DFT results

Crystal & Symmetry & System & Method & Remark & Result & experimental value \\
\hline
Mo5 V4 Zr1 & P4/mmm & - & r2SCAN & - & NN V–Mo separation 2.63 Å; NN Zr–Mo separation 2.87 Å & - \\
Tl2Mn3F8 & C2/m & - & r2SCAN+U & - & valence band edge splitting ΔE$_{v}$ between spin channels 1.63 eV; CBM offset between the two spin channels 0.15 eV & - \\
Al5 As3 Se3 & Pmm2 & at T = 300 K & r2SCAN & - & third-order force as a percentage of the second-order force for classical thermal displacements 16; percentage contribution of four-phonon processes to the scattering of heat-carrying phonons 13; percentage contribution of tunneling to thermal conductivity 1 & - \\
2H-CuGaO$_{2}$ & - & V$_\text{O}^{0}$ defect, oxygen-rich environment & r2SCAN & - & formation energy of the unrelaxed defect 5.33 eV; Δμ$_{tot}$ 0.0 μ_B & - \\
Hf1 S2 & - & 2D slab & LDA & - & average electron effective mass 0.42 m0 & - \\
ZrTi2Se4 & C2/m & - & r2SCAN & - & D(E$_{F}$) 0.38 per eV per atom & - \\
cubic Rb$_{2}$Te & - & - & PBEsol & - & lowest zone-centre optic mode frequency (negative when imaginary) 71.76 cm⁻¹ & - \\
Ge1 Rb2 Zn1 & Cmcm & - & HSE06 & - & theoretical E$_{g}$^dir 0.84 eV; theoretical fundamental gap including spin–orbit effects 0.76 eV & - \\
Bi2 Hf1 Mg1 Pd2 & I-42d & - & r2SCAN & - & modulus of rigidity (G) 36.9 GPa; elastic modulus (E) 98.2 GPa; Poisson's ratio 0.33; density 10.3 g/cm³; incompressibility K 95.6 GPa; A^U 0.13 & - \\
K$_{2}$Co(C$_{2}$O$_{4}$)$_{2}$·6H$_{2}$O & P2$_{1}$/c & - & r2SCAN+U+rVV10 & - & E above hull 39 meV/atom; density 2.13 g/cm³ & - \\
LiPbCrCl6 & P-31c & - & r2SCAN+U & - & E above hull 30 meV/atom; density 3.66 g/cm³; heat of formation with spin-orbit effects included -1.484 eV atom⁻¹ & - \\
K1 S3 Tl1 & Cmc2$_{1}$ & applied [001]–[010] shear of +2.25% & evGW@r2SCAN & - & theoretical bandgap energy 2.41 eV & - \\
S2 Ta1 & C2/m & - & r2SCAN+rVV10 & - & layer strain upon isolation from the bulk 0.0 %; interlayer d-spacing of the bulk 5.94 Å; shortest interlayer contact 3.44 Å & - \\
CaFe2O4-type BaDy$_{2}$O$_{4}$ & - & - & r2SCAN & - & heat of formation -3.61 eV atom⁻¹ & - \\
C1 Te2 Ti2 & P-3m1 & - & r2SCAN+rVV10 & - & ε′(633 nm) 8.0; imaginary relative permittivity (2nk) at 633 nm 13 & - \\
Ba2 Cu1 O6 Te1 & I4/mmm & at T = 300 K & r2SCAN & - & lattice thermal conductivity κ$_{L}$ in the a direction 4.5 W/m-K; lattice thermal conductivity along the b axis 4.5 W/m-K; lattice part of the thermal conductivity along c 2.3 W/m-K & - \\
Co2PdNi9 & P4/mmm & - & PBEsol+DMFT & - & largest paramagnetic-state d-shell local moment at long times 1.399 μ_B; instantaneous d-shell moment (maximum over sites) 1.792 μ_B; quasiparticle mass renormalization 2.813 & - \\
Ca1 O5 Ti2 & C2 & - & HSE06 & - & theoretical bandgap energy 3.61 eV & - \\
amorphous lanthanum zirconium oxynitride (La$_{0.6}$Zr$_{0.4}$O$_{1.576}$N$_{0.083}$) & - & - & r2SCAN+rVV10 & a learned potential made the glass; this method failed its lab check; its conductivities tend to be low & thermal conductivity at 100 K from Allen-Feldman theory 0.419 W/m-K; thermal conductivity at 150 K from Allen-Feldman theory 0.562 W/m-K; thermal conductivity at 200 K from Allen-Feldman theory 0.658 W/m-K; thermal conductivity at 250 K from Allen-Feldman theory 0.721 W/m-K; thermal conductivity at 400 K from Allen-Feldman theory 0.814 W/m-K; thermal conductivity at 500 K from Allen-Feldman theory 0.841 W/m-K & - \\
sodalite-type ZnO & - & - & LDA & - & volume 14.1 Å³/atom & ZnO (P63mc): volume 11.80 Å³/atom (diffraction) \\
F4 Li2 Mn1 & P4$_{3}$22 & - & HSE06 & - & theoretical E$_{g}$^dir 5.38 eV & - \\
Cs4 Ir1 O4 & C2/m & - & r2SCAN & - & average on-site force constant of Cs 42 N/m; average on-site force constant of Ir 480 N/m; average on-site force constant of O 150 N/m & - \\
Zn2AlBiO6 & R3 & -1% biaxial strain in the (11-20) plane & PET-OMat-S (machine-learned potential) & - & volume 11.2 Å³/atom & - \\
F6 Li1 Na1 Zn2 & C2/c & - & r2SCAN & - & ΔE(VB1–VB2) 0.00 eV & - \\